Computed values

c-BP, [110] axis strained uniaxially by -2% | HSE06+BSE | refractive index at 589 nm with excitons 3.220; vs lab value: unstrained BP (F-43m): refractive index = 2.98 (single crystal, Brewster angle at 778 nm)
B1 AlN, [111] axis strained uniaxially by -0.8% | HSE06+BSE | refractive index at 589 nm with excitons 2.353; vs lab value: unstrained AlN (P63mc): refractive index = 2.15 (at 413.3 nm)
Sr2CdO3 [I4/mmm], at 16 GPa | HSE06+BSE | refractive index at 589 nm with excitons 2.167